{"formula": "La3Pd2Ga9", "sg": "Immm", "xc": "r²SCAN", "reflectance at 450 nm [%]": 55, "reflectance at 550 nm [%]": 62, "reflectance at 633 nm [%]": 61, "reflectance at 650 nm [%]": 61}
{"formula": "LaCrO3", "sg": "Imma", "xc": "r²SCAN+U", "hydrostatic pressure coefficient of the energy gap [meV/GPa]": 3.4, "calculated V(dE_g/dV) [eV]": -0.65, "calculated dE_g^dir/d ln V [eV]": -1.08, "d(log moment)/d(log volume)": 0.24, "modulus of hydrostatic compression [GPa]": 190, "lab value": "LaCrO3 (Pnma): bulk modulus = 188 GPa (high-pressure neutron powder diffraction at room temperature)"}
{"formula": "ScIn2N3", "sg": "P3m1", "xc": "LAK", "CBM effective mass [m₀]": 0.19}
{"formula": "Sc12Co6Ga", "sg": "Im-3", "xc": "r²SCAN", "modulus of rigidity [GPa]": 40.8, "Young's modulus (Y) [GPa]": 104, "Poisson ratio": 0.27, "D_calc [g/cm³]": 4.49, "modulus of hydrostatic compression [GPa]": 76.0, "universal anisotropy factor AU": 0.00}
{"formula": "ZrCo5", "sg": "F-43m", "case": "-2.4% [111] uniaxial strain", "xc": "PBEsol", "lattice parameter along the a axis [Å]": 6.601, "D_calc [g/cm³]": 8.919, "mean NN distance [Å]": 2.429, "shortest Zr nearest-neighbour distance [Å]": 2.714, "d_max from Zr to its first coordination shell [Å]": 2.872, "mean lateral strain ε_lat [%]": 0.775}
{"formula": "BeZn4S5", "sg": "I-4m2", "case": "(001) plane strained biaxially by +1.2%", "xc": "HSE06", "lowest optical phonon frequency at Γ (imaginary shown as negative) [cm-1]": 73.36}
{"formula": "Cu3P", "sg": "P-3m1", "xc": "r²SCAN", "3d-projected local density of states at the Fermi level per eV per copper atom": 0.042, "3p-projected local density of states at the Fermi level per eV per phosphorus atom": 0.17}
{"formula": "PtCuZn2", "sg": "Pmmn", "xc": "r²SCAN", "Cu–Zn nearest-neighbor distance [Å]": 2.61, "Pt–Zn nearest-neighbor distance [Å]": 2.63}
{"formula": "TlPu3O9", "sg": "P-1", "xc": "r²SCAN+U", "ΔE_hull [meV per atom]": 196, "D_calc [g/cm³]": 8.07}
{"formula": "LiV2(PO4)3", "sg": "P21/c", "xc": "r²SCAN+U", "elastic stiffness constant C46 [GPa]": -6.0}
{"formula": "2H-MoTe2", "sg": "P63/mmc", "xc": "r²SCAN+D4", "ΔEf [eV atom⁻¹]": -0.31, "lab value": "MoTe2 (P21/m): formation enthalpy = -84 kJ/mol (powder, 298.15 K, quoted from O'Hare and Hope)"}
{"formula": "MgAl2S4", "sg": "Pnma", "xc": "r²SCAN", "ΔE_hull [meV per atom]": 0.0, "cohesive energy (E_coh) [eV atom⁻¹]": 4.36, "D_calc [g/cm³]": 2.55}
{"formula": "ordered SnTe0.25Se0.75", "sg": "Pm", "xc": "r²SCAN+rVV10", "elastic stiffness constant C11 [GPa]": 34.6, "elastic stiffness constant C12 [GPa]": 30.1, "elastic stiffness constant C13 [GPa]": 15.3, "elastic stiffness constant C22 [GPa]": 72.8, "elastic stiffness constant C23 [GPa]": 11.0, "elastic stiffness constant C33 [GPa]": 54.6}
{"formula": "ordered BeTe0.5Se0.5", "sg": "P-4m2", "case": "p-type carriers", "xc": "HSE06 + SOC", "Seebeck coefficient (1e+18 cm⁻³ doping, 600 K) [μV K⁻¹]": 505, "Seebeck coefficient (1e+19 cm⁻³ doping, 600 K) [μV K⁻¹]": 315, "Seebeck coefficient (1e+20 cm⁻³ doping, 600 K) [μV K⁻¹]": 164, "Seebeck coefficient (1e+21 cm⁻³ doping, 600 K) [μV K⁻¹]": 65}
{"formula": "Pb3GeO5", "sg": "P21", "xc": "r²SCAN", "elastic stiffness constant C44 [GPa]": 26.4, "elastic stiffness constant C55 [GPa]": 27.7, "elastic stiffness constant C66 [GPa]": 32.9, "elastic stiffness constant C15 [GPa]": 2.8, "elastic stiffness constant C25 [GPa]": 2.3, "elastic stiffness constant C35 [GPa]": 0.2}
{"formula": "Sr2YPd3Sb4", "sg": "P-4m2", "xc": "r²SCAN+rVV10", "Y 4d orbital occupancy per atom": 2.1, "occupied Y 4d band center relative to the Fermi level [eV]": -2.17, "Pd 4d orbital occupancy per atom": 9.4, "occupied Pd 4d band center relative to the Fermi level [eV]": -3.04, "Sb 5s orbital occupancy per atom": 1.7, "occupied Sb 5s band center relative to the Fermi level [eV]": -9.47}
{"formula": "C2H6OS", "sg": "P21/c", "xc": "r²SCAN+rVV10", "K0 [GPa]": 10}
{"formula": "Cs2Rb2HgSb2", "sg": "R-3m", "xc": "r²SCAN+rVV10", "ΔE(VB1–VB2) [eV]": 0.10}
{"formula": "CsBF4", "sg": "Pnma", "xc": "r²SCAN", "ΔE(VB1–VB2) [eV]": 0.00}
{"formula": "V3NiSb5", "sg": "P21", "xc": "r²SCAN+rVV10", "average volume per atom [Å³/atom]": 20.8}
{"formula": "Y4BiTe3", "sg": "I4/mmm", "xc": "r²SCAN+rVV10", "net spin moment [μB per atom]": 0.00}
{"formula": "TiVNi6", "sg": "Cmmm", "xc": "r²SCAN", "electronic density of states near the Fermi level (within about 0.2 eV) [states/eV per atom]": 0.665}
{"formula": "Bi4(P2Se6)3", "sg": "P-1", "case": "Sb on Se's site, site 2i at 0.39 0.83 0.93, in the growth that favours it most", "xc": "r²SCAN+rVV10 with HSE06 band edges", "remark": "further charges may be stable", "formation energy E_f of the defect with charge +3 for a Fermi level at the top of the valence band [eV]": -0.61, "formation energy E_f of the defect with charge +1 for a Fermi level at the top of the valence band [eV]": 0.48, "formation energy E_f of the defect with charge 0 for a Fermi level at the top of the valence band [eV]": 1.72, "formation energy E_f of the defect with charge -1 for a Fermi level at the top of the valence band [eV]": 2.46}
{"formula": "Ti2Ta", "sg": "P6/mmm", "xc": "r²SCAN", "imaginary dielectric function ε2 (interband only) at 3 eV": 16, "imaginary dielectric function ε2 (interband only) at 5 eV": 9.7}
{"formula": "RuPS", "sg": "P21/c", "xc": "r²SCAN", "vibrational free energy at 50 K [meV per atom]": 57, "vibrational free energy at 100 K [meV per atom]": 57, "vibrational free energy at 200 K [meV per atom]": 49, "vibrational free energy at 298 K [meV per atom]": 34, "vibrational free energy at 600 K [meV per atom]": -52, "vibrational free energy at 1000 K [meV per atom]": -223}
{"formula": "Ag2BeSnS4", "sg": "I-4", "case": "Sb replacing Sn", "xc": "r²SCAN with HSE06 band edges", "no. of unpaired e⁻ (charge +1)": 0.00, "no. of unpaired e⁻ (charge 0)": 1, "no. of unpaired e⁻ (charge -1)": 0.00}
{"formula": "Ca2PtZn7", "sg": "P-4m2", "xc": "r²SCAN", "L*": 91, "CIELAB red-green coordinate a*": -1, "CIE 1976 b* coordinate": 9, "CIELAB chroma C*": 9}
{"formula": "K2C2O4·H2O", "sg": "C2/c", "case": "electron transport", "xc": "r²SCAN + SOC", "remark": "The electrons are so heavy that they may hop rather than move in bands, which the calculation assumes", "Seebeck coefficient (1e+18 cm⁻³ doping, 300 K) [μV K⁻¹]": -743, "Seebeck coefficient (1e+19 cm⁻³ doping, 300 K) [μV K⁻¹]": -545, "Seebeck coefficient (1e+20 cm⁻³ doping, 300 K) [μV K⁻¹]": -346, "Seebeck coefficient (1e+21 cm⁻³ doping, 300 K) [μV K⁻¹]": -145}
{"formula": "Ga3AlSe2S2", "sg": "P3m1", "case": "-1.2% [1-100] uniaxial strain", "xc": "HSE06+D3", "calculated lowest direct bandgap [eV]": 2.701, "directionally averaged hole effective mass (harmonic mean) [m₀]": 0.535, "ΔE vs. the undeformed cell [meV per atom]": 1.113, "uniaxial stress σ (positive in tension) [GPa]": -1.217}
{"formula": "CuMnIrO6", "sg": "P-1", "case": "Ir-193 Moessbauer spectrometry", "xc": "r²SCAN", "isomeric shift of iridium referred to Ir metal [mm/s]": 0.68}
{"formula": "hcp In", "xc": "PBEsol", "electronic density of states near the Fermi level (within about 0.2 eV) [states/eV per atom]": 0.457, "⟨vF⟩ [10⁵ m/s]": 13.77, "Voigt–Reuss–Hill shear modulus [GPa]": 3.20, "E_VRH [GPa]": 9.38, "energy relative to the I4/mmm phase [meV per atom]": 5.21, "isotropic Poisson ratio (VRH)": 0.464, "lab value": "In (A6 (tetragonal), I4/mmm): Young's modulus = 10.69 GPa; In (A6, I4/mmm): shear modulus = 3.68 GPa; In (I4/mmm): Poisson's ratio = 0.45 (298 K)"}
{"formula": "Lu0.125Sc0.875VO4", "sg": "I41/amd", "case": "randomly substituted solid solution", "xc": "r²SCAN", "ΔEf [eV atom⁻¹]": -3.15}